Fe3Pt4Ag (space group P4/mmm) by DFT-r2SCAN -> calculated fundamental gap including spin–orbit effects 0.00 eV
Cs4Mn3SnCl12 (space group Im-3m) by DFT-HSE06 -> calculated fundamental gap including spin–orbit effects 3.66 eV
YNp2O6 (space group P-3m1) by DFT-r2SCAN -> calculated fundamental gap including spin–orbit effects 0.00 eV
MgIrPd2B (space group P4/mmm) by DFT-r2SCAN -> calculated fundamental gap including spin–orbit effects 0.00 eV
Ta2CN (space group P4/mmm) by DFT-r2SCAN -> calculated fundamental gap including spin–orbit effects 0.00 eV
TiS2 (space group R-3m) by DFT-HSE06 -> calculated fundamental gap including spin–orbit effects 0.61 eV [experimental value: TiS2 (P-3m1): band gap = 0.3 eV (give or take 0.1, an indirect gap, at an unstated temperature, by angle-resolved photoemission, on a nearly stoichiometric sample)]
Ta2Ni9Ge (space group P4/mmm) by DFT-r2SCAN -> calculated fundamental gap including spin–orbit effects 0.00 eV
Ba3Sb2O7 (space group I4/mmm) by DFT-HSE06 -> calculated fundamental gap including spin–orbit effects 0.00 eV
Al4Ge3Sb4SiO24 (space group Pmm2) by DFT-HSE06 -> calculated fundamental gap including spin–orbit effects 4.14 eV
PdPt2Bi2 (space group R-3m) by DFT-HSE06 -> calculated fundamental gap including spin–orbit effects 0.00 eV
RbYbHfF7 (space group Cmcm) by DFT-r2SCAN -> calculated fundamental gap including spin–orbit effects 0.00 eV
La2Ir4InSn3 (space group P-4m2) by DFT-r2SCAN -> calculated fundamental gap including spin–orbit effects 0.00 eV
Mg6PdPt2 (space group P-3m1) by DFT-r2SCAN -> calculated fundamental gap including spin–orbit effects 0.00 eV
Na2PaHfSe4 (space group P2/m) by DFT-r2SCAN -> calculated fundamental gap including spin–orbit effects 0.00 eV
Ba2Bi3 (space group Pnna) by r2SCAN+rVV10 -> calculated fundamental gap including spin–orbit effects 0.00 eV [experimental value: Ba2Bi3 (phase not stated): band gap = 0 eV (a metal, no gap)]
ordered AuGa0.5Al1.5 (space group P-4m2) by DFT-r2SCAN -> calculated fundamental gap including spin–orbit effects 0.00 eV
La3Ag4Au2 (space group C2/m) by DFT-r2SCAN -> calculated fundamental gap including spin–orbit effects 0.00 eV
Zr4AlSn (space group I422) by DFT-r2SCAN -> calculated fundamental gap including spin–orbit effects 0.00 eV
Zr3WMn8 (space group P1) by DFT-r2SCAN -> calculated fundamental gap including spin–orbit effects 0.00 eV
ZrAuIn2 (space group P4/mmm) by DFT-r2SCAN -> calculated fundamental gap including spin–orbit effects 0.00 eV
MgAu2Zn3 (space group Immm) by DFT-r2SCAN -> calculated fundamental gap including spin–orbit effects 0.00 eV
Mn2Pt3Cu3 (space group Pmmm) by DFT-r2SCAN -> calculated fundamental gap including spin–orbit effects 0.00 eV
YMg2Bi2 (space group P-3m1) by r2SCAN+rVV10 -> calculated fundamental gap including spin–orbit effects 0.00 eV
MgRh2Bi (space group P4/mmm) by DFT-r2SCAN -> calculated fundamental gap including spin–orbit effects 0.00 eV
Y6BiAs3P2 (space group C2/m) by DFT-HSE06 -> calculated fundamental gap including spin–orbit effects 0.00 eV
Ca2IrInC (space group P4/mmm) by DFT-r2SCAN -> calculated fundamental gap including spin–orbit effects 0.00 eV
Sc3NiPt2 (space group P4/mmm) by DFT-r2SCAN -> calculated fundamental gap including spin–orbit effects 0.00 eV
Sr2IrC (space group Immm) by r2SCAN+rVV10 -> calculated fundamental gap including spin–orbit effects 0.00 eV
Ba2Ag3In4Sn (space group P-4m2) by DFT-r2SCAN -> calculated fundamental gap including spin–orbit effects 0.00 eV
Ta5Si (space group Cmmm) by DFT-r2SCAN -> calculated fundamental gap including spin–orbit effects 0.00 eV
Sc5MnPt6 (space group Immm) by DFT-r2SCAN -> calculated fundamental gap including spin–orbit effects 0.00 eV
MgMo0.25W0.75O4 (space group P2/c), disordered solid solution by DFT-HSE06 -> calculated fundamental gap including spin–orbit effects 4.34 eV, calculated lowest direct bandgap 4.39 eV, calculated bandgap bowing coefficient b 1.61 eV